DFT results

cubic Ba₂RuInO₆ (No. 225), substitutional Hg on the In site (HgIn), 1/4 substitution
functional: PBEsol+DMFT
remark: not the ground state
largest persistent d-electron local moment in the paramagnet: 2.370 μ_B
maximum equal-time d-shell moment: 2.692 μ_B

monoclinic Ti₈MoSi₂ (No. 12)
functional: r2SCAN
unscreened Drude plasma energy: 2.36 eV
lowest unscreened intraband plasma energy over electric-field directions: 2.04 eV
lowest plasmon energy: 17.42 eV
solar absorptivity of the opaque material: 41 %
T_vis of a 10 nm film: 21 %
hyperbolic spectral bandwidth Δ(ħω): 0.00 eV

triclinic Mn₂Al₂O₇(1̄21) (No. 2)
functional: r2SCAN
surface IP: 6.91 eV

monoclinic TlTiVCl₆ (No. 15)
functional: r2SCAN+U+rVV10 shifted to the HSE06 gap
calculated offset of the absorption onset above the band gap: 0.06 eV
lowest photon energy with direct absorption coefficient α_dir ≥ 10 μm⁻¹: 2.35 eV
α at 589 nm (direct transitions only): 0.00 per μm
ideal PCE at 0.5 μm absorber thickness (direct transitions only): 9.2 %

cubic zinc nitride(100) (No. 206), top layer a half-occupied layer of Zn, then a half-occupied layer of N, a half-occupied layer of N, a half-occupied layer of N, a half-occupied layer of Zn and 2 Zn
functional: r2SCAN
change in distance of the outermost Zn atoms from the slab midplane on relaxation: -0.71 angstrom

tetragonal CaIrSn (No. 129)
functional: HSE06
calculated bandgap energy: 0.00 eV

trigonal PtAgSn₂ (No. 164)
functional: r2SCAN
electronic DOS at the Fermi energy: 0.36 per eV per atom

YPdBC, (100) slab, film thickness ~9 Å, plane indexed on the ordered lattice, Rh replacing the outermost Pd atoms
functional: r2SCAN
WF: 3.83 eV

tetragonal La₂PdZn₃Ga₄ (No. 115)
functional: r2SCAN
interband contribution to ε2 at 3 eV: 11
interband contribution to ε2 at 5 eV: 8.7

wurtzite-stannite copper cadmium germanium sulfide, Cu-on-Cd antisite defect (CuCd), at the defect's most favorable μ limit
functional: r2SCAN with HSE06 band edges
formation energy (EF = Eg/2): 0.17 eV

P2₁/c Bi₂O₃(101̄)/P4̄m2 Si₃Ge(110) [diamond structure (100)] interface
functional: r2SCAN+rVV10 with HSE06 band edges
VBM of the film relative to the substrate: -0.738 eV
CBM of the film relative to the substrate: 1.50 eV

tetragonal BaLa₂F₈ (No. 123)
functional: r2SCAN
CBM effective mass: 6.30 m_0

BaZnAsF (P4/nmm), Zn vacancy
functional: DD-RSH-CAM
remark: further charges may be stable
(0/2+) level relative to the valence band maximum: 0.25 eV
(0/2+) level's depth below the conduction band minimum: 1.20 eV
(2-/0) level relative to the valence band maximum: 0.37 eV
(2-/0) level's depth below the conduction band minimum: 1.08 eV

monoclinic C₇H₆N₂ (No. 4)
functional: r2SCAN+rVV10
CBM effective mass: 3.80 m_0

rhombohedral YScIn₂N₄ (No. 166)
functional: MACE-MPA-0 (machine-learned potential)
lowest zone-centre optic mode frequency (negative when imaginary): 67.40 cm⁻¹

monoclinic La₃YSc₄O₁₂ (No. 6), hole carriers
functional: HSE06 with spin–orbit coupling
maximum power factor divided by relaxation time at room temperature: 13 ×10¹⁰ W/(m K² s)
maximum power factor divided by relaxation time at 600 K: 20 ×10¹⁰ W/(m K² s)
maximum power factor divided by relaxation time at 900 K: 20 ×10¹⁰ W/(m K² s)

Hf8CrB18 (R-3m), double counting: fixed, bands: r2scan, kelvin: 600
functional: r2SCAN+DMFT at 600 K with a fixed double counting
relative DMFT spectral weight of the magnetic ions at the poorer gap edge (taken as 0 for no gap or a gap set by a wide band): 0.00 %

hexagonal ZrCoIn (No. 189)
functional: r2SCAN
remark: the magnetic order is undecided
net magnetization: 0.12 μB/atom

orthorhombic nickel manganite (No. 43)
functional: r2SCAN+U shifted to the HSE06 gap
lowest photon energy with direct absorption coefficient α_dir ≥ 1 μm⁻¹: 2.95 eV
calculated offset of the absorption onset above the band gap: 0.08 eV
lowest photon energy with direct absorption coefficient α_dir ≥ 10 μm⁻¹: 4.13 eV
α at 589 nm (direct transitions only): 0.00 per μm
ideal PCE at 0.5 μm absorber thickness (direct transitions only): 4.9 %

Cr3BO6 (Pnma)
functional: r2SCAN+U
dω/dP of the highest-frequency phonon: 5.8 cm-1/GPa
mode Grüneisen parameter γ(ω_max): 1.25
lowest Grüneisen parameter among modes from 50 cm-1 upward: 0.0
bulk modulus of elasticity: 219 GPa

monoclinic Sr₃CaHf₄O₁₂ (No. 6), Hf-on-Ca antisite defect (HfCa), at the defect's most favorable μ limit
functional: r2SCAN with HSE06 band edges
charge-state +2 formation energy (EF at the VB maximum): -7.65 eV
charge-state +1 formation energy (EF at the VB maximum): -2.46 eV
charge-state 0 formation energy (EF at the VB maximum): 3.05 eV
charge-state -1 formation energy (EF at the VB maximum): 8.66 eV
charge-state -2 formation energy (EF at the VB maximum): 14.48 eV
charge-state -3 formation energy (EF at the VB maximum): 20.54 eV

tetragonal bismuth oxybromide, neutral Br monovacancy (VBr), simulation box of 24 atoms
functional: HSEsol
calculated widest gap in the density of states around EF: 2.583 eV
calculated ε(lowest unoccupied) − ε(highest occupied): 0.000 eV
experiment: undoped BiOBr (P4/nmm): band gap 2.65 eV (powder, diffuse-reflectance absorption edge)

orthorhombic CaNpZr₂O₈ (No. 65)
functional: r2SCAN
net magnetization: 0.00 μB/atom

rhombohedral rhodium(III) iodide (No. 148)
functional: HSE06
calculated bandgap energy: 2.01 eV
experiment: RhI3 (C2/m): optical gap 1.2 eV (powder)

monoclinic Sr₃Ag₂Br₈ (No. 12)
functional: r2SCAN+rVV10
mean atomic volume: 33.3 Å3/atom

cubic Ni₆In₂C (No. 225)
functional: MS-PBEl
formation energy per atom: -0.07 eV atom⁻¹

trigonal Y₂ScN₃ (No. 164)
functional: r2SCAN with spin–orbit coupling
remark: The undoped crystal's own electrons and holes change the coefficient by 10 μV/K or more up to 10¹⁹ per cm³ at 600 K and up to 10¹⁹ at 900 K, and the second set's often at heavier doping and lower temperature too. Those values, of which some even have their sign reversed, hang on the gap, and on giving electrons and holes the same relaxation time. r2SCAN usually makes a gap too narrow. HSE06 gives these bands a gap of 0.98 eV
intrinsic σ/τ along the a axis at room temperature: 0.00039 ×10¹⁸ per Ω m s
intrinsic σ/τ along the a axis at 600 K: 0.10 ×10¹⁸ per Ω m s
intrinsic σ/τ along the a axis at 900 K: 0.84 ×10¹⁸ per Ω m s
σcc/τ at zero doping and T = 300 K: 0.00041 ×10¹⁸ per Ω m s
σcc/τ at zero doping and T = 600 K: 0.10 ×10¹⁸ per Ω m s
σcc/τ at zero doping and T = 900 K: 0.84 ×10¹⁸ per Ω m s

skutterudite rhodium triphosphide
functional: r2SCAN
ε′(633 nm): 22
imaginary part of the dielectric function at 633 nm: 3.0

orthorhombic CsLiCe₂S₄ (No. 63)
functional: r2SCAN+rVV10
hole mass along the a-axis: 30 m_0

orthorhombic CaSn₃PbS₅ (No. 44)
functional: r2SCAN
remark: doubtful: the cell and its end members may not have kept one structure
mixing energy relative to CaPb₄S₅ and CaSn₄S₅ in the Immm structure: -0.548 meV/atom

monoclinic Tl₆Br₃ClF₂ (No. 12)
functional: HSE06
calculated bandgap energy: 2.40 eV

rhombohedral rubidium oxide (No. 166)
functional: PBEsol
GH: 2.67 GPa
E_VRH: 6.71 GPa
C11: 24.04 GPa
C12: 5.35 GPa
C13: 2.86 GPa